The ionization energy is 651 kJ/mol for vanadium (V) and 603 kJ/mol for ytterbium (Yb).